According to the RPA on the volume (on r2SCAN's orbitals), Ru has a V_RPA of 13.64 Å3/atom. Experiment gives it a volume of 13.57 Å³/atom (diffraction).
According to the RPA on the volume (on r2SCAN's orbitals), Na4RhO4 [I4/m, No. 87] has a V_RPA of 13.34 Å3/atom.